iron silicide Fe5Si in P4/mmm by r²SCAN -> mean atomic volume 11.5 Å3/atom
zinc nickel oxide ZnNi3O7 in R-3 by r2SCAN+U -> electron density-of-states effective mass 5.5 m0, effective conduction band density of states (300 K) 3.2e+20 cm^-3, spacing of the two lowest CBs 0.01 eV, effective mass of holes 28 m0, DOS effective mass m*_DOS (holes) 30 m0, effective valence band density of states (300 K) 4.1e+21 cm^-3
tantalum niobium carbide Ta2NbC3 in Cmcm by GGA-PBEsol -> DOS within ~0.4 eV of E_F 0.316 states/eV per atom
zinc-blende InP in F-43m, C on P's site next to P on In's site by HSE06 -> net magnetic moment of the defect with charge +1 0 μB, net magnetic moment of the defect with charge 0 1 μB, net magnetic moment of the defect with charge -1 0 μB
Nb14MoIn intermetallic in P4/mmm, tantalum substitutional on niobium (Ta_Nb) (site 2 of 5), site fraction 1/28 by r2SCAN+rVV10 -> DOS within ~0.4 eV of E_F 1.025 states/eV per atom
Y3AgZn3 intermetallic in C2/m by r²SCAN -> magnetic polarization J 0.077 T, spin polarization at the Fermi level 9 %
strontium copper niobium oxide Sr3CuNb2O9 in C2/m by r2SCAN+U -> distance between the nearest niobium and oxygen atoms 1.89 Å, distance between the nearest copper and oxygen atoms 1.96 Å, distance between the nearest strontium and oxygen atoms 2.59 Å
B2 RhGa in Pm-3m by r2SCAN+rVV10 -> cohesive energy per atom 5.17 eV/atom
LiLa2AuO2Se2 in P-4m2, under biaxial strain of +0.8% in the (001) plane by GGA-PBEsol -> lowest zone-center optical phonon frequency (negative if imaginary) 33.84 cm-1
magnesium cadmium telluride MgCdTe2 in R3m by r2SCAN+rVV10 and r2SCAN -> highest electromechanical coupling k² in the thickness-shear mode 1.2 %, highest transverse thin-film piezoelectric coefficient e_31,f 0.14 C/m2, highest figure of merit for piezoelectric energy harvesting 0.3 GPa
Pt2RhSn intermetallic in P4/mmm by r²SCAN -> resistivity–mean free path product along the worst axis 16.3 ×10⁻¹⁶ Ω m²
Y3MgIr2PtZn2 in Amm2 by r²SCAN -> intensity reflection coefficient at 450 nm 53 %, intensity reflection coefficient at 550 nm 54 %, intensity reflection coefficient at 633 nm 61 %, intensity reflection coefficient at 650 nm 62 %
TaNb in P21/m by r²SCAN -> intensity reflection coefficient at 450 nm 49 %, intensity reflection coefficient at 550 nm 45 %, intensity reflection coefficient at 633 nm 50 %, intensity reflection coefficient at 650 nm 54 %
magnesium aluminum telluride Mg2Al2Te5 in P-3m1 by optB88-vdW (remark: doubtful) -> electron effective mass 0.15 m0
La2Ir2Al intermetallic in Cmce by r²SCAN -> occupation n_5d per La atom 2.2, centroid of the occupied La 5d PDOS (E_F = 0) -2.59 eV, occupation n_4f per La atom 0.2, centroid of the occupied La 4f PDOS (E_F = 0) -2.08 eV, occupation n_5d per Ir atom 8.1, centroid of the occupied Ir 5d PDOS (E_F = 0) -2.68 eV
orthorhombic FeGaO3 (010) surface, terminated by O over half a layer of O and Fe, from the bulk band edges by r2SCAN+U -> surface ionization energy 7.43 eV
LaMnPoO6 in C2/c by r2SCAN+U -> energy above the hull (EAH) 101 meV per atom, calculated density 6.42 g/cm³, ΔE_f with SOC -1.947 eV/atom
HgUO4 in Cmmm by HSE06 -> theoretical energy band gap 3.42 eV
C5H7Br2N5 in Pnma by r2SCAN+D3(BJ)+SOC -> mean atomic volume 11.6 Å3/atom
BaCr10O15 in Cmce by r2SCAN+U -> mean atomic volume 10.6 Å3/atom; vs experiment: volume 10.51 Å³/atom (diffraction)
Cs2UO4 in Cmmm by HSE06+BSE (remark: doubtful) -> lowest direct exciton binding energy 2.050 eV, energy of the first bright exciton 2.806 eV
Ba2MgSbO6 in R-3m by r²SCAN -> resistivity–mean free path product along the worst axis 117 ×10⁻¹⁶ Ω m², spin polarization of the current -100 %
calcium magnesium iron hydride CaMg2FeH8 in P-3m1 by r²SCAN -> ab-plane effective electron mass 0.93 m0, electron mass parallel to the c-axis 0.69 m0
alpha-Zn2V2O7, tin substitutional on vanadium (Sn_V) by r2SCAN, against HSE06's band edges -> acceptor ionization energy 1.38 eV, deepest defect level measured from the nearest band edge 1.38 eV
rubidium zirconium fluoride Rb2ZrF6 in P-3m1 by revPBE -> theoretical smallest direct gap 6.94 eV
Ca2GeS3 in Immm, electrons by r2SCAN with spin–orbit coupling -> absolute Seebeck coefficient S(T = 300 K) at doping level N = 1e+18 cm⁻³ -518 uV/K, absolute Seebeck coefficient S(T = 300 K) at doping level N = 1e+19 cm⁻³ -322 uV/K, absolute Seebeck coefficient S(T = 300 K) at doping level N = 1e+20 cm⁻³ -137 uV/K, absolute Seebeck coefficient S(T = 300 K) at doping level N = 1e+21 cm⁻³ -42 uV/K
barium iron molybdenum oxide Ba2FeMoO6 in Immm by r2SCAN+U -> mean Bader atomic volume of barium 21.2 Å3, mean Bader atomic volume of iron 9.1 Å3, mean Bader atomic volume of molybdenum 8.3 Å3, mean Bader atomic volume of oxygen 12.5 Å3
Ba2ZnSnSe5 in Cmc21 by r2SCAN+rVV10 -> theoretical minimum vertical band gap in the presence of SOC 0.23 eV
barium indium germanide Ba2In3Ge in R-3m by SCAN+rVV10 -> mean atomic volume 28.7 Å3/atom
MgBeSiO4 in Pc by r²SCAN -> calculated density 2.87 g/cm³, energy relative to competing phases 48 meV per atom, atomization energy per atom 6.07 eV/atom
Al7P4Sb3 in R3 by revTPSS -> formation energy per atom -0.34 eV/atom
Ga2In2N3As in Cm by GGA-PBEsol -> transverse acoustic velocity v_T in polycrystalline form 2.372 km/s, Debye temperature (elastic) 316.1 K